1. Fe2P-type Pt2Ge: HSE computed energy gap 0.0 eV
2. BiSrNaO3 (P21/m): r²SCAN volume 16 Å³ per atom
3. ordered Mg0.5Cd0.25Zn0.25Se (I-42m), Sn_{Mg}: the study of a defect in HSE06 (with r2SCAN+rVV10's lattice and size correction) donor level below the CBM (HSE06) 1.05 eV, deepest defect level from the nearest band edge (HSE06) 1.32 eV
4. a-HfSiO4 covered by Ni3Zn: r²SCAN (remark: a learned potential made the glass; this method failed a lab check: effective work function on HfO₂) effective work function 4.35 eV
5. V2Ni2BaO8 (R-3), 600 K: r2SCAN+U median v_g (heat carriers, highest-κ direction) 2.1 km/s, median relaxation time of heat-carrying phonons along the highest-κ direction 2.7 ps
6. ZrTiN2 (Pmma): HISS computed energy gap 0.0 eV
7. Ag2POF5 (Imm2): SevenNet-l3i5 (machine-learned potential) frequency of the lowest Γ-point optical mode (negative values denote imaginary frequencies) -29.25 cm⁻¹
8. NbWTa2C4 (Cmmm): OFR2 computed energy gap 0.0 eV
9. Ir2CoPt (P4mm), spins 90° spiral: r²SCAN (remark: doubtful) energy relative to the state initialized with parallel spins 86.41 meV per Co atom
10. AlAuZr6 (P4/mmm): r²SCAN Im ε_inter at ħω = 0.5 eV 76, Im ε_inter at ħω = 0.75 eV 65, Im ε_inter at ħω = 1 eV 49, Im ε_inter at ħω = 1.25 eV 41, Im ε_inter at ħω = 1.5 eV 33, Im ε_inter at ħω = 2 eV 20
11. Ag4YLa5 (P4/mmm): r2SCAN+rVV10+SOC near-Fermi-level density of states (DOS, window half-width ≈ 0.2 eV) 1.034 states/eV per atom
12. CoLa2O4 (I4/mmm): r²SCAN volume 15 Å³ per atom [experiment: CoLa2O4 (Cmce): volume 13.50 Å³/atom (diffraction)]
13. ScYCF2 (P3m1), 300 K: r²SCAN median free path ℓ of the phonons that carry heat 15 nm, v_median of heat-carrying phonons 3.7 km/s, median phonon lifetime (heat-carrying modes) 3.6 ps
14. Ti2NbRhAl4 (Pmmm): HSE (remark: doubtful: it includes the strain energy of another functional's geometry) ΔE_f -0.6 eV per atom
15. In2Ag2SiS6 (Cc), P_{i}: the study of a defect in DD-RSH-CAM (with r2SCAN's lattice and size correction) depth of the defect donor level below the conduction band edge (DD-RSH-CAM functional) 1.54 eV, DD-RSH-CAM acceptor transition level of the defect relative to the valence band maximum 1.77 eV, deepest defect level from the nearest band edge (DD-RSH-CAM) 1.24 eV
16. CuPd2In (Fm-3m), on the lattice of HfPd2In: LDA near-Fermi-level density of states (DOS, window half-width ≈ 0.2 eV) 0.444 states/eV per atom, ⟨v_F⟩ 7.592 10⁵ m/s
17. scheelite-type PrAsO4: r²SCAN u_rms,∥c(Pr, 298 K) 0.062 Å, root-mean-square displacement of praseodymium perpendicular to the c axis at 298 K 0.068 Å, u_rms,∥c(As, 298 K) 0.065 Å, root-mean-square displacement of arsenic perpendicular to the c axis at 298 K 0.059 Å, u_rms,∥c(O, 298 K) 0.085 Å, root-mean-square displacement of oxygen perpendicular to the c axis at 298 K 0.085 Å
18. CoFe7 (Immm), Vac_{Fe} (q = 0), Fe-rich chemical potentials, position 4j, (x, y, z) = (0.5, 0, 0.13): r²SCAN formation energy before geometry optimization 2.49 eV, net magnetic moment change Δμ -1.6 μ_B
19. Be7Rh2 (Cmcm): r²SCAN bandwidth of hyperbolic dispersion 0.00 eV, avg. Im ε_inter for λ from 800 to 2500 nm 36
20. MnBi2Tl3Se6 (C2/m): r2SCAN+rVV10 Drude plasma frequency 1.84 eV, rms Fermi velocity ⟨v_F²⟩^(1/2) 3.35 ×10⁵ m/s, bulk resistivity × electron mean free path 52.2 ×10⁻¹⁶ Ω m², ħω_p,min 1.74 eV, maximum plasma energy ħω_p 1.95 eV, figure of merit ρλ along the optimal transport axis 46.9 ×10⁻¹⁶ Ω m²
21. I4/mcm W2B(101) on I-42m Cu2CdGeTe4(110): r2SCAN+rVV10 with HSE06 band edges (remark: this method failed a lab check: a barrier's change between two metals on one substrate) n-SBH 0.216 eV, p-SBH 0.309 eV
22. K2Co(H2P2O7)2·2H2O (P-1), at 300 K: r2SCAN+U 3rd-order/2nd-order force ratio in percent for thermal displacements with classical statistics 16
23. YSeS (Pmmm), superlattice with a 1 + 1 repeat: HSEsol optical absorption threshold at 10 per micron 3.619 eV, optical reflectance for 589 nm light 21.97 %, refractive index at 589 nm 2.764, extinction coefficient at 589 nm 0.038, refractive index at 193 nm 2.458, extinction coefficient at 193 nm 1.891
24. CaFeO2 (P-421m): r2SCAN+U total magnetic moment per atom 0.0 μ_B/atom
25. HfSeH2 (Pmn21), -2% [100] uniaxial strain: GGA-PBEsol (remark: without LO-TO splitting) highest optical phonon frequency at Γ 1463 cm⁻¹
26. ordered SrAg2In1.5Al0.5 (P-4m2), In_{Ag} (q = 0) (site 1 of 3), supercell of 30 atoms: r²SCAN near-Fermi-level density of states (DOS, window half-width ≈ 0.4 eV) 0.451 states/eV per atom
27. filled skutterudite Fe4CaSb12: r²SCAN G-modulus 54.5 GPa, tensile modulus 131 GPa, Poisson's ratio (μ) 0.20, crystallographic density D_x 7.36 g cm⁻³, hydrostatic bulk modulus 73.4 GPa, universal anisotropy index A^U 0.35 [experiment: bulk modulus 87 GPa (filled skutterudite, 300 K, high-pressure synchrotron powder XRD)]
28. In3PAs2 (I4/mmm): MACE-MPA-0 (machine-learned potential) (remark: without LO-TO splitting) highest optical phonon frequency at Γ 210 cm⁻¹
29. K3CdB5O10 (P21/c): r2SCANh unit-cell edge length a 7.550 Å, unit cell dimension b 18.803 Å, unit-cell parameter c 8.348 Å, interaxial angle β 120.74 degrees
30. YVO4 (Cmcm), (112) surface, ending in O over O, from the bulk band edges: HSE surface ionisation energy 8.6 eV
31. Hf3NaS6 (P-3m1): r2SCAN+rVV10 bulk modulus B_0 46 GPa
32. Cu3O4 (I41/a): r²SCAN total magnetic moment per atom 0.0 μ_B/atom